Computed values

formula & space group & case & theory & remark & calculated E_gap [eV] & experiment \\
\hline
orthorhombic Sn5Pb3Si2 & Imm2 & -1.5% isotropic strain within the (010) plane & MVS & - & 0.0 & - \\
orthorhombic RhPtGe2 & Pmn2_1 & (0 1 0) slab, 16.6 Å thick film & HSE06 & - & 0.0 & - \\
CuWO3 & P-4 & - & r²SCAN & - & 0.0 & - \\
tetragonal AgZn2AlO4 & I-42m & - & r²SCAN+D4 & - & 0.8 & - \\
monoclinic Na2CaHgF8 & P2/m & - & HSE06 & - & 0.9 & - \\
monoclinic BiMnO3 & P2_1/c & - & HSE06 & - & 1.6 & BiMnO3 (monoclinic distorted perovskite, C2/c): band gap = 0.9 eV (powder, soft X-ray emission and absorption) \\
tetragonal Na5WSbSe2S6 & I-4 & - & HSE06 & - & 2.5 & - \\
monoclinic C15H13NO & Cc & - & HSE06 & - & 3.6 & - \\
Sr3P & Pnma & - & r²SCAN+rVV10 & - & 0.0 & - \\
rhombohedral CaZrN2 & R-3m & - & HSE06 & - & 1.4 & - \\
trigonal In2GaN3 & P-3m1 & uniaxial strain ε = +0.75% along [0001] & PBEsol0 & - & 2.1 & - \\
triclinic C42H24N16O2 & P-1 & - & HSE06+D3(BJ) & doubtful: the cell isn't fully relaxed & 0.1 & - \\
Nb3Si2 & P4/mbm & - & HSE06 & - & 0.0 & - \\
monoclinic SrTe2F10 & C2/c & - & HSE06 & - & 6.6 & - \\
YCu6O8Cl & Fm-3m & - & HSE06 & - & 0.0 & - \\
CaPrCdSbO6 & Pc & - & HSE06 & 4f levels left out & 4.0 & - \\